Calculated properties

1. orthorhombic Sc2HfPd5 [Pbam, No. 55]: r2SCAN hyperbolic bandwidth 0.00 eV, mean imaginary part of the interband dielectric function from 800 to 2500 nm 36
2. tetragonal Zr2N2O(100) surface [I4/mmm, No. 139], 8.0 Å film: PBEsol specific surface energy 1.10 J/m2
3. tetragonal Ta5Fe4P4 [I4/m, No. 87]: r2SCAN cell volume per atom 13.4 Å³/atom
4. rhombohedral ZrZnPN [R-3m, No. 166]: r2SCAN hull distance 25 meV/atom, cohesive energy E_c 4.93 eV atom⁻¹, ρ_calc 5.53 g cm⁻³
5. trigonal Zr3S2Se2Te2 [P3m1, No. 156]: r²SCAN+D3(BJ) density of states within about 0.2 eV of the Fermi energy 0.388 states/eV per atom
6. monoclinic Zr3Pd4P4 [Pm, No. 6]: r2SCAN minimum Pd–P interatomic distance 2.39 angstrom, minimum Zr–P interatomic distance 2.58 angstrom
7. tetragonal LiNi2P2 [I4/mmm, No. 139]: r2SCAN wavelength of the dip in reflectivity 410 nm, minimum reflectance of the dip 25 %
8. trigonal Mn4Nb2O9 [P-3c1, No. 165]: r²SCAN+U compression modulus 155 GPa; vs measured: bulk modulus 145.9 GPa (powder, high-pressure synchrotron XRD)
9. orthorhombic CaBiO2I(110) surface [Cmcm, No. 63], 10.5 Å film: r2SCAN specific surface energy 0.63 J/m2
10. tetragonal CrPt3 [I4/mmm, No. 139], no spin: r2SCAN density of states within about 0.4 eV of the Fermi energy 1.407 states/eV per atom
11. monoclinic RbZn2I5 [C2, No. 5]: WC calculated VBM–CBM gap 3.07 eV
12. orthorhombic Mg6Ag2Zn [Immm, No. 71]: r2SCAN number of electrons in occupied 4d states per Ag atom 9.9, DOS-weighted average of E − E_F over occupied Ag 4d states -5.68 eV, number of electrons in occupied 3d states per Zn atom 10, DOS-weighted average of E − E_F over occupied Zn 3d states -7.55 eV